Calculated properties

Compound & Symmetry & System & Functional & Remark & Result & measured \\
\hline
Li$_{2}$Ca(CO$_{3}$)$_{2}$·2H$_{2}$O & P2$_{1}$/c & - & r2SCAN+rVV10 & - & energy cost of exfoliation per unit area (ΔE$_{exf}$) 45.5 meV/Å² & - \\
La3Fe2O7 & I4/mmm & - & MACE-MPA-0 (machine-learned potential) & - & minimum optical phonon frequency ω$_{min}$ at the Γ point (imaginary modes negative) -292.8 cm⁻¹ & - \\
strontium iron oxide SrFeO$_{4}$ & I4$_{1}$/a & temperature: 300 & HSE06 hybrid DFT & - & τ$_{4ph}$⁻¹/τ$_{tot}$⁻¹ for heat-carrying phonons at T = 300 K (HSE06, Boltzmann equation) 13.7 %; phonon mean free path at 50% cumulative lattice thermal conductivity at 300 K (BTE, HSE06) 4.0 nm & - \\
Bi4ZnO9 & P2/c & - & r2SCAN meta-GGA & - & atomic volume 14.4 Å³ per atom & - \\
Rb2MoO4 & C2/m & - & r2SCAN meta-GGA & - & electron effective mass along b 2.0 mₑ; m$_{e}$*[100] 2.2 mₑ; effective electron mass along c* 48 mₑ & - \\
C$_{10}$H$_{6}$In$_{2}$F$_{4}$N$_{4}$ & C2/m & - & SCAN0 & - & calculated minimum direct energy gap 5.382 eV & - \\
lanthanum rhodium germanide La$_{2}$Rh$_{3}$Ge & R$\bar{3}$m & (01$\bar{1}$2) surface plane & DFT (PBEsol) & - & workfunction 3.39 eV & - \\
Sc0.5In1.5Ge2O7 & C2/m & random alloy & HSE06 hybrid DFT & - & calculated band-gap energy 4.28 eV & - \\
Sc$_{3}$Ir$_{2}$In$_{3}$ intermetallic & P$\bar{6}$2m & - & r2SCAN meta-GGA & - & atomic volume 19.8 Å³ per atom & - \\
Pt$_{3}$In$_{2}$Ga$_{2}$ intermetallic & C2/m & - & r2SCAN meta-GGA & - & hyperbolic window width 0.00 eV; average interband ε₂ between 800 and 2500 nm 32 & - \\
strontium gallium titanium sulfide Sr$_{2}$GaTiS$_{5}$ & Cmc2$_{1}$ & - & r2SCAN shifted to the HSE06 gap & - & n$_{∞}$ 2.26; high-frequency dielectric constant 5.10; refractive index at 589 nm 2.36; zero-frequency electronic birefringence Δn(0) 0.096; refractive-index anisotropy at 589 nm 0.164; threshold energy for direct absorption of 1 per micrometer 2.46 eV & - \\
Ba$_{2}$Sr$_{2}$Sn$_{15}$ intermetallic & R$\bar{3}$m & - & r2SCAN meta-GGA & - & Bader partial charge averaged over Ba sites 1.29 e; Bader partial charge averaged over Sr sites 1.28 e; Bader partial charge averaged over Sn sites -0.34 e & - \\
SrMgAg$_{2}$Au$_{4}$ intermetallic & R$\bar{3}$m & - & r2SCAN meta-GGA & - & formation enthalpy -0.38 eV per atom & - \\
Rb2SiCl6 & Fm-3m & - & r2SCAN+rVV10 & - & minimum Si–Cl interatomic distance 2.23 Å; minimum Rb–Cl interatomic distance 3.45 Å & - \\
perovskite BaZrS$_{3}$ & Pnma & on the r2SCAN+rVV10 structure & G₀W₀@r2SCAN & - & calculated smallest direct band-gap energy E$_{g}$,dir 2.07 eV & band gap 1.85 eV (distorted perovskite, ceramic, optical measurement) \\
cubic CuS$_{2}$(100)/tetragonal BaHBr(001) interface & - & - & r2SCAN+rVV10 & this method failed a lab check: work of separation & interfacial work of separation 0.22 J/m2 & - \\